Calculated properties

Sr$_{6}$ScCr(BO$_{3}$)$_{6}$ (space group R$\bar{3}$, No. 148) by r²SCAN+U => mean on site force constant (Sr) 120 N/m, mean on site force constant (Sc) 238 N/m, mean on site force constant (Cr) 391 N/m, mean on site force constant (B) 614 N/m, mean on site force constant (O) 306 N/m
Fe9Ge (space group C2/m) by r²SCAN with spin–orbit coupling => magnetic hardness parameter 0.19, spin magnetisation 2.27 T
Rb$_{4}$YPu$_{3}$O$_{12}$ (space group I4/mmm, No. 139) by DFT (r2SCAN) => magnetisation 0.18 T
sodalite-type Mg$_{4}$P$_{6}$N$_{12}$S, S-site F (F$_{S}$) by DD-RSH-CAM => transition level above valence band (-2/-3) 7.48 eV, transition level below conduction band (-2/-3) 0.08 eV
Sr$_{2}$ZrO$_{4}$ (space group Pbam, No. 55), interstitial O (O$_{i}$) by r²SCAN with HSE06 band edges (remark: further charges may be stable) => zero phonon line (electron capture at charge 0) 2.85 eV, classical barrier to nonradiative capture (electron capture at charge 0) 0.00 eV
HgRh2S4 (space group Fd-3m) by r²SCAN shifted to the HSE06 gap => direct absorption at 589 nm 2.1 per μm, efficiency of an ideal solar cell 0.5 μm thick by direct absorption 20.4 %
CsScP$_{2}$S$_{7}$ (space group C2, No. 5) by r²SCAN+rVV10 => elastic constant (C44) 4.2 GPa, elastic constant (C55) 9.4 GPa, elastic constant (C66) 15.6 GPa, elastic constant (C15) 1.6 GPa, elastic constant (C25) -3.6 GPa, elastic constant (C35) 1.4 GPa
Cs$_{2}$CoCl$_{4}$ (space group Pnma, No. 62) by r²SCAN+U+rVV10 shifted to the HSE06 gap => refractive index at 589 nm (along a) 1.69, refractive index at 589 nm (along b) 1.68, refractive index at 589 nm (along c) 1.68; vs experimental value: refractive index 1.579 (middle principal value), refractive index 1.575 (powder, at 589 nm, least principal value, grain immersion in white light)
V0.75Ga1.25O3 (space group C2/c), random alloy by r²SCAN+U => volume 9.9 Å³/atom
beta-Ga2O3 (space group C2/m), Li on Ga's site next to interstitial H by hybrid DFT (HSE06) (remark: shallow levels aren't counted) => lowest stable charge -1 e
CdSb$_{2}$ (100) surface (space group I4$_{1}$22, No. 98), outermost layer Sb, subsurface 2 Cd, from the bulk band edges by r²SCAN+rVV10 => surface ionization energy 5.11 eV
InPS4 (space group I-4), electrons by r²SCAN with spin–orbit coupling => Seebeck coefficient at 900 K (doping 1e+18 per cm³) -739 μV/K, Seebeck coefficient at 900 K (doping 1e+19 per cm³) -541 μV/K, Seebeck coefficient at 900 K (doping 1e+20 per cm³) -346 μV/K, Seebeck coefficient at 900 K (doping 1e+21 per cm³) -167 μV/K